With r2SCAN+rVV10, we obtain for C₈H₁₆N₂O₆Zn [P2₁/c] a modulus of elasticity in shear of 12.9 GPa, a Young's modulus of 32.4 GPa, a Poisson coefficient of 0.25, a calculated density of 1.94 g/cm³, a bulk modulus of 18.9 GPa and a universal anisotropy index A^U of 1.2.
Calculations on Pb₂AlTi₅ [I4/mcm] with r2SCAN yield a modulus of elasticity in shear of 62.8 GPa, a Young's modulus of 157 GPa, a Poisson coefficient of 0.25, a calculated density of 7.57 g/cm³, a bulk modulus of 105 GPa and a universal anisotropy index A^U of 0.06.
Calculations on TiAu [P4/mmm] with r2SCAN yield a modulus of elasticity in shear of 57.9 GPa, a Young's modulus of 154 GPa, a Poisson coefficient of 0.33, a calculated density of 12 g/cm³, a bulk modulus of 150 GPa and a universal anisotropy index A^U of 0.88.
Calculations on PtI₂Cl₂ [Cmmm] with r2SCAN+rVV10 yield a modulus of elasticity in shear of 14.6 GPa, a Young's modulus of 37.1 GPa, a Poisson coefficient of 0.27, a calculated density of 6.21 g/cm³, a bulk modulus of 25.1 GPa and a universal anisotropy index A^U of 1.3.
With r2SCAN, we obtain for Ba2Ta2O7 [Fd-3m] a modulus of elasticity in shear of 94 GPa and a Young's modulus of 238 GPa.
Calculations on tantalum oxynitride [P2₁/c] with r2SCAN yield a modulus of elasticity in shear of 66 GPa and a Young's modulus of 181 GPa.
Calculations on Ta₂MgS₄ [Imm2] with r2SCAN yield a modulus of elasticity in shear of 27.8 GPa, a Young's modulus of 76.3 GPa, a Poisson coefficient of 0.37, a calculated density of 6.66 g/cm³, a bulk modulus of 98.4 GPa and a universal anisotropy index A^U of 48.
Calculations on Mg₂VO₅B [Pbam] with r2SCAN+U yield a modulus of elasticity in shear of 95.1 GPa, a Young's modulus of 241 GPa, a Poisson coefficient of 0.27, a calculated density of 3.70 g/cm³, a bulk modulus of 170 GPa and a universal anisotropy index A^U of 0.86.
Calculations on orthorhombic TiY₂O₅ [Pnma] with r2SCAN+rVV10 yield a modulus of elasticity in shear of 72 GPa and a Young's modulus of 187 GPa.
With r2SCAN, we obtain for TaMn3Rh4 [P4/mmm] a modulus of elasticity in shear of 94.4 GPa, a Young's modulus of 244 GPa, a Poisson coefficient of 0.29, a calculated density of 10.8 g/cm³, a bulk modulus of 197 GPa and a universal anisotropy index A^U of 0.28.
With r2SCAN, we obtain for Li2BeGeS4 [I-4] a modulus of elasticity in shear of 27.0 GPa, a Young's modulus of 68.9 GPa, a Poisson coefficient of 0.28, a calculated density of 2.53 g/cm³, a bulk modulus of 51.6 GPa and a universal anisotropy index A^U of 1.3.
Calculations on Ir₂Zr₄N [Fd3̄m] with r2SCAN yield a modulus of elasticity in shear of 79.4 GPa, a Young's modulus of 210 GPa, a Poisson coefficient of 0.32, a calculated density of 10.6 g/cm³, a bulk modulus of 196 GPa and a universal anisotropy index A^U of 0.16.
Calculations on CrTlF₄ [C2/c] with r2SCAN+U yield a modulus of elasticity in shear of 22.3 GPa, a Young's modulus of 57.5 GPa, a Poisson coefficient of 0.29, a calculated density of 6.30 g/cm³, a bulk modulus of 45.1 GPa and a universal anisotropy index A^U of 3.6.
Calculations on Na₂Co₂(C₂O₄)₃·2H₂O [P2₁/c] with r2SCAN+U+rVV10 yield a modulus of elasticity in shear of 14.5 GPa, a Young's modulus of 38.2 GPa, a Poisson coefficient of 0.32, a calculated density of 2.53 g/cm³, a bulk modulus of 27.5 GPa and a universal anisotropy index A^U of 1.9.
Calculations on Ru₂CoNb [Amm2] with r2SCAN yield a modulus of elasticity in shear of 93 GPa and a Young's modulus of 248 GPa.
With r2SCAN, we obtain for FeUSi [Pnma] a modulus of elasticity in shear of 53 GPa.
With r2SCAN, we obtain for Al₆Pt₄Ca [P6̄m2] a modulus of elasticity in shear of 44.8 GPa, a Young's modulus of 122 GPa, a Poisson coefficient of 0.36, a calculated density of 8.87 g/cm³, a bulk modulus of 143 GPa and a universal anisotropy index A^U of 0.21.
Calculations on Rh₂YSi₂ [P4/nmm] with r2SCAN yield a modulus of elasticity in shear of 59.3 GPa, a Young's modulus of 159 GPa, a Poisson coefficient of 0.34, a calculated density of 7.11 g/cm³, a bulk modulus of 168 GPa and a universal anisotropy index A^U of 0.02.
With r2SCAN, we obtain for Rh3S8 [R-3] a modulus of elasticity in shear of 64.4 GPa, a Young's modulus of 161 GPa, a Poisson coefficient of 0.25, a calculated density of 5.11 g/cm³, a bulk modulus of 108 GPa and a universal anisotropy index A^U of 0.39.
Calculations on Fe₃Mo₃C [Fd3̄m] with r2SCAN yield a modulus of elasticity in shear of 113 GPa, a Young's modulus of 292 GPa, a Poisson coefficient of 0.29, a calculated density of 8.87 g/cm³, a bulk modulus of 228 GPa and a universal anisotropy index A^U of 0.05.
With r2SCAN+U, we obtain for Fe2ScF9 [P-3m1] a modulus of elasticity in shear of 48.8 GPa, a Young's modulus of 127 GPa, a Poisson coefficient of 0.30, a calculated density of 3.02 g/cm³, a bulk modulus of 109 GPa and a universal anisotropy index A^U of 3.9.
With r2SCAN+rVV10, we obtain for Eu₂PI [R3̄m] a modulus of elasticity in shear of 25.2 GPa, a Young's modulus of 61.1 GPa, a Poisson coefficient of 0.21, a calculated density of 6.18 g/cm³, a bulk modulus of 35.5 GPa and a universal anisotropy index A^U of 0.82.
Calculations on NiSi3P4 [I-42m] with r2SCAN yield a modulus of elasticity in shear of 71 GPa and a Young's modulus of 176 GPa.
With r2SCAN, we obtain for AlBa₃O₄F [Pnma] a modulus of elasticity in shear of 37.5 GPa, a Young's modulus of 97.5 GPa, a Poisson coefficient of 0.30, a calculated density of 5.62 g/cm³, a bulk modulus of 79.6 GPa and a universal anisotropy index A^U of 0.15.
Experimentally, BaO (Fm-3m) has a Poisson's ratio of 0.297 (isotropic average of measured elastic constants). Experimentally, BaO (halite type, Fm-3m) has a density of 6.02 g/cm³. Experimentally, BaO (rock salt, Fm-3m) has a shear modulus of 36.7 GPa (280 K, adiabatic, Hill average of single-crystal constants, ultrasonic pulse) and a bulk modulus of 75.4 GPa (298 K, adiabatic, Hill average of single-crystal constants, ultrasonic pulse). With r2SCAN, we obtain for NiAs-type BaO [P63/mmc] a modulus of elasticity in shear of 29.7 GPa, a Young's modulus of 78.7 GPa, a Poisson coefficient of 0.32, a calculated density of 6.20 g/cm³, a bulk modulus of 74.3 GPa and a universal anisotropy index A^U of 0.82.
Calculations on AlMnB [C2/m] with r2SCAN yield a modulus of elasticity in shear of 133 GPa, a Young's modulus of 305 GPa, a Poisson coefficient of 0.15, a calculated density of 4.93 g/cm³, a bulk modulus of 142 GPa and a universal anisotropy index A^U of 0.46.
With r2SCAN+rVV10, we obtain for AsSe₂ [C2/m] a modulus of elasticity in shear of 12.9 GPa, a Young's modulus of 33.8 GPa, a Poisson coefficient of 0.31, a calculated density of 5.19 g/cm³, a bulk modulus of 22.8 GPa and a universal anisotropy index A^U of 6.0.
When CeScO3 (Pnma) is measured, the bulk modulus is 177 GPa (orthorhombic perovskite, 300 K, synchrotron powder XRD). With r2SCAN+U, we obtain for cerium scandate [Pnma] a modulus of elasticity in shear of 85.3 GPa, a Young's modulus of 219 GPa, a Poisson coefficient of 0.28, a calculated density of 5.89 g/cm³, a bulk modulus of 169 GPa and a universal anisotropy index A^U of 0.05.
Calculations on VSc₃O [P4/mmm] with r2SCAN yield a modulus of elasticity in shear of 58.2 GPa, a Young's modulus of 145 GPa, a Poisson coefficient of 0.25, a calculated density of 3.81 g/cm³, a bulk modulus of 94.2 GPa and a universal anisotropy index A^U of 0.27.
Calculations on Ni₂CoY₃ [P4/mmm] with r2SCAN yield a modulus of elasticity in shear of 44.6 GPa, a Young's modulus of 114 GPa, a Poisson coefficient of 0.27, a calculated density of 6.37 g/cm³, a bulk modulus of 84.0 GPa and a universal anisotropy index A^U of 0.24.
Calculations on SrAg2Ga2 [P4/nmm] with r2SCAN yield a modulus of elasticity in shear of 20.3 GPa, a Young's modulus of 54.8 GPa, a Poisson coefficient of 0.35, a calculated density of 6.73 g/cm³, a bulk modulus of 61.1 GPa and a universal anisotropy index A^U of 1.0.
Calculations on ZrNi4Cu [F-43m] with r2SCAN yield a modulus of elasticity in shear of 90.2 GPa, a Young's modulus of 234 GPa, a Poisson coefficient of 0.30, a calculated density of 8.73 g/cm³, a bulk modulus of 195 GPa and a universal anisotropy index A^U of 0.08.